Cd3 Cu7 Ni5 Sc3 (space group P3m1) by r2SCAN, at 300 K with vibrations => equilibrium volume at 300 K (r2SCAN + phonons) 13.99 Å³ per atom
As1 Cd1 Na1 (space group Pnma), hole carriers by HSE06 + spin-orbit coupling => maximum S²σ/τ at 600 K for abs(S) ≥ 100 μV/K 18 ×10¹⁰ W/(m K² s)
VO (space group Pmmn), (121) surface, ending in VO over VO, from the bulk band edges by DFT-HSE06 => surface electron affinity (EA) -0.09 eV
In2Se3-tet on GaGeTe by r2SCAN+rVV10 => E_b 12.2 meV/Å^2, interlayer separation 3.66 Å, interface dipole 0.0999 eV
ordered YSn0.5Si0.5 (space group P2_1/m), 119Sn Mössbauer spectrum by DFT-r2SCAN => Sn isomer shift δ (vs. CaSnO3 or SnO2) 1.83 mm/s, nuclear quadrupole splitting of Sn 1.29 mm/s, main component V_zz of the EFG tensor at Sn -14.9 ×10²¹ V/m², asymmetry parameter of the electric field gradient at Sn 0.55
chromium monogermanide (space group P2_13) by DFT-r2SCAN => phonon free energy F_ph(50 K) 32 meV per atom, phonon free energy F_ph(100 K) 29 meV per atom, phonon free energy F_ph(200 K) 12 meV per atom, phonon free energy F_ph(298 K) -16 meV per atom, phonon free energy F_ph(600 K) -145 meV per atom, phonon free energy F_ph(1000 K) -375 meV per atom
Ge1 Ir1 Te1 (space group P2_1/c), T = 600 K by DFT-r2SCAN => phonon thermal conductivity in the a direction inside one 100 nm grain 5.3 W/(m·K), intragrain lattice thermal conductivity along b for a grain size of 100 nm 6.3 W/(m·K), κ_L along c in a single 100 nm grain 5.9 W/(m·K)
Ru on GaAs(110) by r2SCAN with HSE06 band edges (remark: this method failed a lab check: a barrier's change between two contacts on one III–V crystal; this method failed a lab check: a barrier's change between two nitrides or other such compounds on Si or Ge) => Φ_Bn 0.34 eV, Φ_Bp 0.89 eV; vs experiment: Ru on GaAs: Schottky barrier for electrons 0.87 eV (300 K, n-type, highest reported value)
Al1 Ba5 O11 Pd2 (space group Pnma) by DFT-r2SCAN => ΔE_f -2.25 eV per atom
SrPbO3 (space group I4/mcm) by DFT-r2SCAN => cell volume per atom 14.8 Å³ per atom; vs experiment: SrPbO3 (Pnma): volume 14.54 Å³/atom (diffraction)
Br6 Li2 Rb1 Sb1 (space group R-3), biaxially strained by +0.8% in the (0001) plane by mBEEF => cell volume per atom 34.9 Å³ per atom
Al4 Ga1 Pd2 (space group R-3m) by DFT-r2SCAN => Pd 4d PDOS at E_F (states/eV/Pd atom) 0.13, Ga 4s PDOS at E_F (states/eV/Ga atom) 0.039, Ga 4p PDOS at E_F (states/eV/Ga atom) 0.37, Al 3p PDOS at E_F (states/eV/Al atom) 0.34
ordered Mg0.5Zn0.5SiP2 (space group I-4), hole carriers by HSE06 + spin-orbit coupling => peak thermoelectric power factor per relaxation time at 300 K 19 ×10¹⁰ W/(m K² s), peak thermoelectric power factor per relaxation time at 600 K 55 ×10¹⁰ W/(m K² s), peak thermoelectric power factor per relaxation time at 900 K 81 ×10¹⁰ W/(m K² s)
ytterbium(II) bromide(001) (space group Pbcn), t_film = 10.8 Å by DFT-PBEsol => surface energy 0.31 J m⁻²
H1 Mn1 O5 P1 (space group P-1) by r2SCAN+U => magnetization 0.44 T
Al1 Rh1 Zr1 (space group P-62m) by DFT-r2SCAN => main component V_zz of the EFG tensor at Zr 3.03 ×10²¹ V/m², asymmetry parameter of the electric field gradient at Zr 0.26, size of the Zr NMR quadrupolar coupling C_Q 12.9 MHz, highest zero-field quadrupole resonance frequency of the Zr nuclei 3.82 MHz, main component V_zz of the EFG tensor at Al 0.64 ×10²¹ V/m², asymmetry parameter of the electric field gradient at Al 0.53
Co1 Si2 Y1 (space group Cmcm) by DFT-r2SCAN => free-carrier plasma frequency 4.7 eV, Fermi-surface rms of the electron group velocity 0.57 ×10⁶ m/s, Fermi-level density of states g(E_F) summed over spin 0.42 per eV per atom, electron-phonon interaction constant λ_el-ph 0.48, electron–phonon transport coupling constant λ_tr 0.49, λ_tr-weighted median phonon energy 18 meV
Cd1 Cl8 Na2 U1 (space group P2/m) by r2SCAN+U => m_e* 23.00 m_0
Bi1 Cs1 N1 (space group C2/m) by r2SCAN+rVV10 => position of the reflectivity dip 460 nm, dip reflectivity R_dip 24 %
ordered SrAl0.5Ga1.5S2Se2 (space group Pm) by DFT-PBEsol => static ε_r 10.0
Cs3SrNp2O9 (space group P3m1) by r2SCAN+U => total spin moment (SOC included) 0.94 μB per formula unit
C4HN7O3 (space group P21/c) by r2SCAN+rVV10 shifted to the HSE06 gap => threshold energy for direct absorption of 1 per micrometer 3.41 eV, calculated onset energy in excess of the band gap E_g 0.15 eV, threshold energy for direct absorption of 10 per micrometer 3.47 eV, direct absorption coefficient at 589 nm 0.00 per μm, theoretical maximum power conversion efficiency of a 0.5 μm thick solar cell from direct absorption 1.6 %
Sc4 Zr5 (space group I4/mmm) by DFT-r2SCAN => real part ε_1 of the complex permittivity for 633 nm light -6.0, optical dielectric constant (imaginary part, 633 nm) 16
Ag3 F2 Se1 (space group Immm) by DFT-r2SCAN => volume-normalized absorption cross section of a small nanosphere in water (400–700 nm) 21 μm²/μm³, volume-normalized absorption cross section of a small nanosphere in water (700–1350 nm) 5.2 μm²/μm³